DFT results

P4mm BaTiO3(100) on P42/nmc HfO2(001) was studied in r2SCAN+rVV10, where its W_sep equals 1.51 J/m² and its minimum distance across the interface d_min equals 1.94 Å. K2CuPdF6 [I4/mmm] was studied in r²SCAN, where its density-of-states mass of conduction electrons equals 6.3 m_0, its electron effective density of states (Nc) at 300 K equals 4e+20 per cm³, its energy distance to the next-lowest conduction band with the same spin orientation equals 0.21 eV, its hole mass equals 1.2 m_0, its hole DOS effective mass equals 1.8 m_0 and its effective density of states in the valence band at 300 K equals 6.1e+19 per cm³. Cu2HgPbSe2Te2 [C2] (-2% uniaxial strain along [001]) was studied in r²SCAN, where its a-axis length equals 13.62 Å, its lattice constant b equals 6.149 Å, its unit-cell parameter c equals 5.975 Å, its mass per unit volume equals 6.991 g/cm^3, its average nearest-neighbor distance ⟨dNN⟩ equals 2.532 Å and its minimum first-shell coordination distance d_min of Te equals 2.581 Å. C30H24N10O2 [P-1] was studied in r2SCAN+rVV10, where its formation enthalpy equals -0.04 eV per atom. Within r2SCAN+rVV10, GeS2-II is found to have an atomic volume of 23.3 Å³/atom. As measured, it has a volume of 22.88 Å³/atom (diffraction). Br2Ca2O2Zn [I4/mmm] was studied in r2SCAN+rVV10 shifted to the HSE06 gap, where its ordinary refractive index at 589 nm equals 1.93 and its refractive index nc at 589 nm equals 1.95. Ba2OPo [P4/nmm] was studied in r2SCAN+rVV10, where its Ba–O nearest-neighbor distance equals 2.44 Å and its Ba–Po nearest-neighbor distance equals 3.61 Å. CaGeO6W [P-31c] (600 K) was studied in r²SCAN, where its phonon thermal conductivity (κph) equals 2.6 W/m-K, its isotopically pure lattice thermal conductivity equals 2.6 W/m-K, its κph with boundary scattering for 100 nm grains equals 2.2 W/m-K, its lattice heat diffusivity equals 0.86 mm²/s, its constant-volume volumetric heat capacity ρc_v equals 3.07 MJ/(m³ K) and its anharmonic phonon linewidth as a percentage of phonon frequency (weighted by heat capacity) equals 5.7. Within r²SCAN, ScMnAl5 [P4/mmm] is found to have a maximum spin moment within an atomic sphere of 2.53 Bohr magnetons. Within r²SCAN, intermetallic CaIn6 [P4/nbm] is found to have a volume-normalised absorption cross-section of a small spherical particle in water over 400–700 nm of 9.1 μm²/μm³ and a volume-normalised absorption cross-section of a small spherical particle in water over 700–1350 nm of 3.0 μm²/μm³. Within r2SCAN + SOC, mobile holes (h⁺) in barium lanthanum tin sulfide (Ba2LaSnS5) [Cmc2_1] (remark: The undoped crystal's own electrons and holes change the coefficient by 10 μV/K or more up to 10²¹ per cm³ at 300 K, up to 10²¹ at 600 K and up to 10²¹ at 900 K, and the second set's often at heavier doping and lower temperature too. Those values, of which some even have their sign reversed, hang on the overlap, and on giving electrons and holes the same relaxation time. r2SCAN can close a real gap. HSE06 gives these bands no gap) is found to have a max. power factor/τ (T = 300 K) of 0.057 ×10¹⁰ W/(m K² s), a max. power factor/τ (T = 600 K) of 0.12 ×10¹⁰ W/(m K² s) and a max. power factor/τ (T = 900 K) of 0.27 ×10¹⁰ W/(m K² s). strontium indium copper sulfide (SrInCuS3) [Cmcm] was studied in r²SCAN, where its formation enthalpy equals -1.18 eV per atom. Within r2SCAN + SOC, n-type conduction in intermetallic K2AuBi [Cmcm] (remark: The undoped crystal's own electrons and holes change the coefficient by 10 μV/K or more up to 10¹⁸ per cm³ at 900 K, and the second set's often at heavier doping and lower temperature too. Those values hang on the gap, and on giving electrons and holes the same relaxation time. r2SCAN usually makes a gap too narrow. HSE06 gives these bands a gap of 1.28 eV) is found to have a peak τ-scaled power factor σS²/τ at 300 K under the constraint abs(S) ≥ 100 μV K⁻¹ of 4.0 ×10¹⁰ W/(m K² s) and a peak τ-scaled power factor σS²/τ at 600 K under the constraint abs(S) ≥ 100 μV K⁻¹ of 24 ×10¹⁰ W/(m K² s). CaMn2Sb2 [P-3m1] was studied in r²SCAN, where its θCW equals -1320 K. Te on the Sb site (TeSb) in Na3O3Sb [I-43m] was studied in r2SCAN with HSE06 band edges, where its ε(0/+) − Ev equals 2.71 eV, its Ec − ε(0/+) equals 1.38 eV, its ε(-/0) − Ev equals 3.53 eV and its Ec − ε(-/0) equals 0.56 eV. Within r2SCAN+U, Cs5CdNi4F15 [P63/mmc] is found to have a mean Bader charge on cesium atoms of 0.93 e, a mean Bader charge on cadmium atoms of 1.51 e, a mean Bader charge on nickel atoms of 1.46 e and a mean Bader charge on fluorine atoms of -0.80 e. Within r²SCAN, intermetallic YPdCu [C2/m] is found to have an ε1 at 633 nm of -1.1 and an imaginary part of the relative permittivity at 633 nm of 15. Cd7S3Te4 [R3m] was studied in SevenNet-0 (machine-learned potential), where its atomic volume equals 31.8 Å³/atom. MgBeMn2Ga3AlMo3O16 [P3m1] was studied in HSE06, where its calculated bandgap equals 2.35 eV. CdI2-type Cl2Mg (300 K) was studied in r2SCAN+rVV10, where its cubic anharmonic force as a percentage of the harmonic force at classical thermal displacements equals 20, its four-phonon scattering as a percentage of all scattering of heat-carrying phonons equals 8 and its tunnelling contribution as a percentage of thermal conductivity equals 1. The (001) facet of intermetallic HfPdAu2 [Pmmn] (10.0 Å thick layer) was studied in HISS, where its calculated bandgap equals 0.00 eV. Ba16OTe15 [Im-3m] was studied in HSE06, where its calculated bandgap equals 2.24 eV. Ag4ZnIn [C2/m] was studied in r²SCAN, where its D(EF) equals 0.22 per eV per atom. Within Boltzmann transport at a constant relaxation time (r2SCAN's bands fitted to HSE06's, with spin-orbit coupling), Ge7Ru16Si9 [R3] (temperature: 600, bands: hse06, doping: 19) is found to have a CRTA Seebeck coefficient α at nh = 10¹⁹ cm⁻³ and T = 600 K of 413 μV K⁻¹, a hole conductivity effective mass at 600 K and a carrier concentration of 10¹⁹ cm⁻³ of 1.62 m_0, a hole Fermi-surface complexity factor (carrier density 10¹⁹ cm⁻³, T = 600 K) of 1.9, a power factor S²σ at optimal hole doping at 600 K for a relaxation time of 10 fs of 23.4 μW/(cm K²), a best-axis power factor S²σ at optimal hole doping at 600 K for a relaxation time of 10 fs of 23.8 μW/(cm K²) and a p-type PF_best/PF_worst at 600 K and the optimal doping for the best axis of 1.0. Within HSE06, Ag on In's site in ZnInGaO4 [R3m] is found to have an ε(+/2+) − Ev of 0.24 eV, an Ec − ε(+/2+) of 2.79 eV, an ε(0/+) − Ev of 0.74 eV, an Ec − ε(0/+) of 2.29 eV, an ε(-/0) − Ev of 1.80 eV and an Ec − ε(-/0) of 1.23 eV. calcium cerium nitride (Ca2CeN2) [R-3m] was studied in r2SCAN+rVV10, where its free-carrier plasma energy without interband screening equals 2.49 eV, its lowest unscreened intraband plasma energy over electric-field directions equals 0.84 eV, its energy of the lowest plasmon mode equals 10.12 eV, its solar energy absorption of an opaque layer equals 70 %, its fraction of daylight transmitted by a 10-nm-thick film equals 65 % and its spectral width of the hyperbolic regime equals 0.55 eV. yttrium aluminum boride (YAlB) [Cmcm] (using the YAlC cell parameters) was studied in r²SCAN, where its average nearest-neighbor distance ⟨dNN⟩ equals 2.227 Å and its B-site bond length averaged over the 2 nearest neighbours equals 2.076 Å. Within G0W0 from PBE, KH3Se2O6 [Pbcn] (on the r2SCAN+rVV10 structure) is found to have a calculated minimum direct energy gap of 7.32 eV. Measurements on it find an optical gap of 4.88 eV (single crystal, 293 K, optical absorption edge). rubidium silver selenide (RbAgSe4) [P2_12_12_1] was studied in r2SCAN+rVV10, where its vibrational contribution to the free energy at 50 K equals 19 meV per atom, its vibrational contribution to the free energy at 100 K equals 11 meV per atom, its vibrational contribution to the free energy at 200 K equals -19 meV per atom, its vibrational contribution to the free energy at 298 K equals -61 meV per atom, its vibrational contribution to the free energy at 600 K equals -233 meV per atom and its vibrational contribution to the free energy at 1000 K equals -520 meV per atom. Rb5US6 [C2/m] was studied in r2SCAN+rVV10, where its atomic volume equals 32.3 Å³/atom. NiO4Sb [Imma] was studied in r2SCAN+U, where its Ni–O nearest-neighbor distance equals 1.90 Å and its Sb–O nearest-neighbor distance equals 2.01 Å. normal spinel Al2MgO4 (under biaxial strain of -1% in the (110) plane) was studied in HSE06, where its calculated smallest valence-to-conduction band gap at the same k-point equals 7.291 eV.